wurtzite ZnS (P63mc) (+3% biaxial strain in the (0001) plane) was studied in PBEsol, where its hole effective mass (harmonic mean over directions) equals 0.370 mₑ, its strain energy equals 15.13 meV atom⁻¹ and its mean in-plane stress σ_∥ (positive = tensile) equals 4.321 GPa. Experiment gives unstrained ZnS (P63mc) a hole mass of 1.4 m_e (along c, top).